DFT results

We ran r2SCAN meta-GGA on FeTiZr (space group #74) and found that its mean Bader basin volume (Zr) is 17.0 Å³, its mean Bader basin volume (Ti) is 13.8 Å³ and its mean Bader basin volume (Fe) is 19.9 Å³.

We ran r2SCAN+D3(BJ)+SOC on neutral interstitial Al in Al7Ag (space group #123) (32-atom host supercell) and found that its density of states within about 0.4 eV of the Fermi level is 0.329 states/eV per atom.

We ran r2SCAN meta-GGA on 2H-AuAlO2 (space group P63/mmc) and found that its shear modulus is 77.5 GPa, its Young's modulus is 205 GPa, its Poisson ratio is 0.32, its density is 9.55 g/cm³, its hydrostatic bulk modulus is 191 GPa and its universal anisotropy index is 2.6.

We ran r2SCAN meta-GGA on Mg2Cd4S3Se3 (space group Cm) and found that its lowest optical phonon at the zone centre (negative if imaginary) is 52.60 cm⁻¹.

We ran r2SCAN meta-GGA on Pt4Ca3Si2 (space group #12) and found that its density is 8.89 g/cm³.

We ran DFT (PBE) on MnNa2Ge2Se6 (space group #140) and found that its spin moment of Mn is 4.14 μB.

When Tc5Sr4O15 (space group #83) (double counting: following, bands: pbesol, kelvin: 600) is calculated with PBEsol+DMFT at 600 K, paramagnetic, the paramagnet's gap by DMFT is 0.0 eV, the lasting local moment by DMFT is 1.99 μB and the instantaneous local moment by DMFT is 2.44 μB.

When AlCdCoRh (space group #216) is calculated with DFT-LDA, the calculated band gap is 0.00 eV.

When MnCuTeSe (space group #160) is calculated with r2SCAN+rVV10, the net moment is 0.00 μB per atom.

We ran r2SCAN meta-GGA on Fe2Sr2LiN3 (space group #15) and found that its isochoric specific heat at 298 K is 0.481 J/(g K).

When CuAg2PSe4 (space group #82) is calculated with r2SCAN meta-GGA, the mean Bader basin volume (Ag) is 23.0 Å³, the mean Bader basin volume (Cu) is 15.1 Å³, the mean Bader basin volume (P) is 15.9 Å³ and the mean Bader basin volume (Se) is 27.4 Å³.

When the Ta-Mg pair (Ta_Hf–Mg_Hf) in o-HfO2 (space group #29) is calculated with HSE06 hybrid DFT (remark: some electrons of Mg_Hf–Ta_Hf(-5) may be the host's own; Mg_Hf–Ta_Hf(-5) may not be converged; some electrons of Mg_Hf–Ta_Hf(-6) may be the host's own; Mg_Hf–Ta_Hf(-6) may not be converged), the transition level above valence band (-5/-6) is 5.92 eV and the transition level below conduction band (-5/-6) is 0.16 eV.

We ran r2SCAN meta-GGA on ZnLa2BaSe5 (space group #140) (fixed BaLa2ZnS5 cell) (remark: doubtful) and found that its mean electronic relative permittivity is 7.729 and its long-wavelength refractive index (mean over directions) is 2.780.

We ran MS-PBEl on a (0 1 0) slab of RhSbO4 (space group #14) (4.6 Å slab) and found that its surface electron affinity is 5.92 eV.

In experiments on IrTe2 (P-3m1), the plasma energy is 4.84 eV (single crystal, in the basal plane, 300 K, reflectance). We ran PBEsol+SOC on 1T-IrTe2 and found that its plasma energy (a) is 5.0 eV and its plasma energy (c) is 3.6 eV.

When a substitutional Ba impurity at the Y site in cubic Y2O3 (site 8a: 0 0 0) is calculated with DD-RSH-CAM (remark: further charges may be stable), the transition level above valence band (0/-1) is 2.01 eV and the transition level below conduction band (0/-1) is 5.05 eV.